Task: estimate the r2SCAN with HSE06 band edges result for a calcium antisite on the lanthanum site in Ca₂LaNbO₆ [Pc, No. 7].
Answer: (0/−) level relative to the valence band maximum 1.02 eV and (0/−) level's depth below the conduction band minimum 4.08 eV

Task: estimate the r2SCAN+rVV10 result for TlPbGeCl₅ [C2/c, No. 15].
Answer: calculated direct band gap with SOC 2.69 eV

Q: What does DFT (r2SCAN) give for Li2ZnCl4 [Fd-3m]?
A: The dNN(Zn–Cl) is 2.29 Å and the dNN(Li–Cl) is 2.55 Å.

Task: estimate the r2SCAN+rVV10 result for glassy IGTO (In:Ga:Sn = 58:30:12) (remark: a learned potential made the glass; this method failed its lab check; its conductivities tend to be low).
Answer: κAF(300 K) 0.788 W/(m·K) and thermal diffusivity a (T = 300 K) 0.314 mm²/s

Task: estimate the strained cells' levels (r2SCAN, without spin-orbit coupling) result for RbAs [P2₁2₁2₁, No. 19].
Answer: valence-band deformation potential 0.9 eV

Q: What does PBEsol+SOC give for Ti₂Nb₃Co₅ [P4/mmm, No. 123]?
A: The electronic DOS in a window of about ±0.2 eV centered on the Fermi energy is 0.872 states/eV per atom.

Q: What does r2SCAN+rVV10 give for HfTiS₄ [P2/m, No. 10]?
A: The mh* (DOS) is 2.7 m_0, the Nv at 300 K is 1.1e+20 cm^-3 and the energy separation ΔE to the next valence band is 0.00 eV.

Task: estimate the r2SCAN+rVV10 result for Sr6SbSe4 [Cmcm].
Answer: number of interstitial electrons per formula unit 0.32

Task: estimate the DFT (PBEsol) result for Y4Al2O9 [P21/c] (compare: mixture).
Answer: V0 (PBEsol) 13.42 Å3/atom and PBEsol formation enthalpy ΔHf at 0 K -3.460 eV atom⁻¹
In experiments on it, the volume is 13.60 Å³/atom (293 K, diffraction).

Task: estimate the DFT (r2SCAN) result for Ga on Si's site next to Mg on Si's site in α-quartz SiO2 [P3221].
Answer: (0/−) level relative to the valence band maximum 1.73 eV and (−/2−) level relative to the valence band maximum 2.44 eV

Task: estimate the DFT (r2SCAN) result for ZrGe [Pnma, No. 62].
Answer: root mean square displacement (RMSD) of Zr along the crystallographic a axis at 298 K 0.065 Å, RMS atomic displacement (Zr, b axis, 298 K) 0.065 Å, root mean square atomic displacement (Zr, ∥ c, 298 K) 0.063 Å, root mean square displacement (RMSD) of Ge along the crystallographic a axis at 298 K 0.070 Å, RMS atomic displacement (Ge, b axis, 298 K) 0.067 Å and root mean square atomic displacement (Ge, ∥ c, 298 K) 0.070 Å

Q: What does hybrid DFT (HSE06) give for NaIF₄ [I4/mcm, No. 140]?
A: The calculated band gap is 4.30 eV.

Task: estimate the r2SCAN+U result for Fe₂O(PO₄) [Pnma, No. 62].
Answer: hole effective mass along the b axis 18 m_0, hole effective mass along a 26 m_0 and m*h,∥c 35 m_0

Task: estimate the hybrid DFT (HSE06) result for Ta₂NbWRu₂ [Cmmm, No. 65] (+3% uniaxial strain along [001]).
Answer: lowest ω_opt(Γ) (< 0 if imaginary) 98.30 cm^-1

Q: What does r2SCAN+rVV10 give for Y4GeSb2As [P2/m]?
A: The interband part of Im ε(ω) at a photon energy of 3 eV is 7.5 and the interband part of Im ε(ω) at a photon energy of 5 eV is 10.

Q: What does r2SCAN+rVV10 shifted to the HSE06 gap give for AgBrCl₂ [R-3m, No. 166]?
A: The no(589 nm) is 1.89 and the refractive index along the c axis at 589 nm is 3.39.

Q: What does r2SCAN with HSE06 band edges give for a magnesium-for-germanium substitution in zinc-blende GeSi?
A: The unpaired-electron count n_unp at a net charge of 0 is 2, the unpaired-electron count n_unp at a net charge of -1 is 1 and the unpaired-electron count n_unp at a net charge of -2 is 0.00.

Task: estimate the MACE-MPA-0 (machine-learned potential) result for Fe₇Ga [I4/mmm, No. 139] (+3% biaxial strain in the (110) plane, other dimensions held).
Answer: lowest ω_opt(Γ) (< 0 if imaginary) 138.8 cm^-1

Task: estimate the HISS result for C₂H₇ClN₄O₄Se [P-1, No. 2].
Answer: calculated band gap 4.45 eV

Q: What does DFT (r2SCAN) give for Zr₅Bi₃N [P6₃/mcm, No. 193]?
A: The bulk elastic modulus is 109 GPa.

Task: estimate the r2SCAN+U result for FePtInO₆ [P4₂nm, No. 102].
Answer: per-atom electron population of the occupied Fe(3d) states 5.6, occupied Fe 3d band center relative to the valence band maximum -5.70 eV, per-atom electron population of the occupied Pt(5d) states 7.1, occupied Pt 5d band center relative to the valence band maximum -4.78 eV, per-atom electron population of the occupied In(5s) states 0.5 and occupied In 5s band center relative to the valence band maximum -5.11 eV

Q: What does hybrid DFT (HSE06) give for C₇H₉N₃O₂ [P-1, No. 2]?
A: The calculated band gap is 3.63 eV.

Q: What does DFT (r2SCAN) give for Sr₂Cu₂In [Cmmm, No. 65]?
A: The Sr 4d contribution to N(EF) in states per eV per Sr atom is 0.58, the Cu 3d contribution to N(EF) in states per eV per Cu atom is 0.066, the In 5s contribution to N(EF) in states per eV per In atom is 0.039 and the In 5p contribution to N(EF) in states per eV per In atom is 1.04.

Task: estimate the DFT (LDA) result for LiBeP [P6₃/mmc, No. 194].
Answer: average electron effective mass 0.25 m_0

Q: What does vdW-DF3-opt2 give for Sr₃Ga₂SnSi [Imm2, No. 44]?
A: The V/N is 28.3 Å3/atom.

Q: What does hybrid DFT (HSE06) give for an aluminum-for-magnesium substitution in MgHg₃S₄ [P-43m, No. 215] (remark: further charges may be stable)?
A: The (+/0) level relative to the valence band maximum is 1.37 eV and the (+/0) level's depth below the conduction band minimum is 0.00 eV.

Q: What does r2SCAN shifted to the HSE06 gap give for Rb4HgF7 [C2/m]?
A: The static refractive index n(0) is 1.60, the optical dielectric constant is 2.56, the refractive index at 589 nm is 1.11, the long-wavelength Δn is 0.179, the birefringence (λ = 589 nm) is 0.186 and the direct-transition absorption onset at α = 1 × 10⁴ cm⁻¹ is 1.83 eV.

Q: What does r2SCAN+D3(BJ)-ATM give for a neutral magnesium antisite on the calcium site in Ca₄Mg [I4/m, No. 87] (25-atom cell)?
A: The electronic DOS in a window of about ±0.4 eV centered on the Fermi energy is 1.002 states/eV per atom.

Task: estimate the r2SCAN+U result for Rb2MnF5 [P4/mmm].
Answer: bulk elastic modulus 25 GPa

Task: estimate the r2SCAN+rVV10 result for KLiCe₂Se₄ [Cmcm, No. 63].
Answer: size of the Li NMR quadrupolar coupling CQ 0.053 MHz and highest nuclear quadrupole resonance frequency of lithium 0.027 MHz

Q: What does SevenNet-0 (machine-learned potential) give for Ag₂NaAsSe₄ [I-4, No. 82] (on the lattice of Ag2CuAsSe4) (remark: without LO-TO splitting)?
A: The highest-frequency Γ mode without LO–TO splitting is 280 cm^-1.

Q: What does DFT (r2SCAN) give for BaRhNbO6 [C2]?
A: The per-atom electron population of the occupied O(2p) states is 4.9 and the occupied O 2p band center relative to the valence band maximum is -2.85 eV.